First-principles data

According to DFT-PBE, antifluorite Li<sub>2</sub>O has a theoretical smallest valence-to-conduction band gap at the same k-point of 4.889 eV. In the lab, SiO2 (P42/mnm) at ambient pressure shows an optical gap of 8.75 eV (single crystal, 290 K, optical absorption threshold). At the HSE03 level, rutile-type SiO<sub>2</sub> (at 9 GPa) shows a theoretical smallest valence-to-conduction band gap at the same k-point of 7.302 eV. Experimentally, GaAs (F-43m) has a band gap of 1.35 eV (ZnS type, 298 K). According to DFT-HSE06, zinc-blende GaAs (F-43m) has a theoretical smallest valence-to-conduction band gap at the same k-point of 1.417 eV. At the DFT-PBEsol level, Rb2NaInF6 (Fm-3m) shows a theoretical smallest valence-to-conduction band gap at the same k-point of 5.484 eV.